DFT results

* Sn2Na4Si3O12 (space group R-3c), pH: 7: a Pourbaix diagram (r2SCAN, with tabulated energies of ions and oxides) Gibbs free energy relative to the stable Pourbaix phases at 1.23 V and pH 7 0.16 eV per atom, mole fraction of constituent elements other than O and H leached or evolved as gas at 1.23 V, pH 7 78 %, volume of oxygen-bearing solid decomposition products relative to the original volume at 1.23 V and pH 7 0.3